formula & space group & case & experiment & theory & remark & result \\
\hline
Li2HgGeSe4 & I-42m & - & Li2HgGeSe4 (orthorhombic, Pmn21): density = 5.119 g/cm³ (calculated from X-ray cell) & r²SCAN & - & ρ 5.08 g cm⁻³; energy relative to competing phases -2 meV per atom; atomization energy per atom 2.96 eV/atom \\
Ag2HgSnTe3S & Cm & (11-1) surface, Ag termination above Te and, on the other side, Te termination above Sn & - & r²SCAN+rVV10 & - & mean surface energy γ 0.39 J/m^2; average of the principal surface stresses (mean of both faces, tension positive) 0.6 N/m \\
SrCaV(PO4)2 & P-1 & - & - & HSE06 & - & computed minimum direct band gap 3.96 eV \\
CaPt2InSi (calcium platinum indium silicide) & P4/nmm & - & - & r²SCAN & - & average Bader charge of Ca 1.47 e; average Bader charge of Pt -1.52 e; average Bader charge of In 0.40 e; average Bader charge of Si 1.17 e \\
HoVO4 & I41/amd & - & band gap = 3.79 eV (optical absorption) & LDA & 4f levels left out & computed E_gap 2.9 eV \\
K3TaTe4 (potassium tantalum telluride) & I-43m & - & - & PET-OMat-S (machine-learned potential) & - & bulk modulus B0 11 GPa \\
La-Pd-In compound La3PdIn11 & P4/mmm & - & - & r²SCAN & - & D(EF) 0.44 per eV per atom \\
La5BiS4 (lanthanum bismuth sulfide) & I4/mmm & - & - & r²SCAN+rVV10 & - & reflectivity at 450 nm 22 %; reflectivity at 550 nm 22 %; reflectivity at 633 nm 20 %; reflectivity at 650 nm 22 % \\
Zr4Ta2C5 & C2/m & - & - & r²SCAN & - & ratio of the second-largest to the largest principal plasma energy 0.77; fraction of incident solar radiation absorbed by a flat surface 48 %; light transmittance τv of a layer of thickness 10 nm under daylight illumination 30 %; LSPR quality factor −ε′/ε″ (λ = 633 nm) 0.00; reflectance at 633 nm 49 %; polarization-dependent reflectance difference (633 nm) 10 points \\
Ti-Mo-Rh compound Ti3MoRh2 & P4/mmm & (110) surface, d_slab = 4.4 Å & - & HSE06 & doubtful & density of states within about 0.2 eV of the Fermi energy 0.765 states/eV per atom \\
La2ScTiS6 (lanthanum scandium titanium sulfide) & P21/c & - & - & r²SCAN & - & elastic stiffness C11 102 GPa; elastic stiffness C12 67.0 GPa; elastic stiffness C13 50.5 GPa; elastic stiffness C22 141 GPa; elastic stiffness C23 59.6 GPa; elastic stiffness C33 144 GPa \\
Rb-Sr-Mg-Bi compound Rb2SrMgBi2 & P-4m2 & - & - & HSE06 & - & heat of formation -0.7 eV/atom \\